Simulation summary

When intermetallic Y4AuZn (space group P4/mmm, no. 123) is calculated with hybrid DFT (HSE06), the elastic constant C33 is 89.39 GPa, the elastic constant C44 is 38.61 GPa, the VRH Poisson's ratio is 0.238, the longitudinal wave velocity of the polycrystalline aggregate is 4.067 km/s, the polycrystalline shear wave velocity is 2.384 km/s and the elastic-constant Debye temperature T_D is 261.4 K.
We ran DFT (LDA) on Cr2AlC MAX phase (space group P63/mmc, no. 194) and found that its elastic constant C33 is 401 GPa, its elastic constant C44 is 155 GPa and its elastic constant C66 is 159 GPa.
When CTGS (Ca3Ga3TaSi2O14) is calculated with PBE0, the elastic constant C33 is 227 GPa, the elastic constant C44 is 24.0 GPa and the elastic constant C66 is 41.4 GPa. In experiments on it, the C33 is 227.3 GPa (296 K, at constant electric field), the C44 is 41.7 GPa (296 K, at constant electric field) and the C66 is 38.3 GPa (4.2 K, ultrasonic pulse-echo).
When Zr4C2SbP (space group P-6m2) is calculated with DFT (PBEsol), the elastic constant C33 is 295.8 GPa, the elastic constant C44 is 124.7 GPa, the VRH Poisson's ratio is 0.268, the longitudinal wave velocity of the polycrystalline aggregate is 6.384 km/s, the polycrystalline shear wave velocity is 3.592 km/s and the elastic-constant Debye temperature T_D is 468.4 K.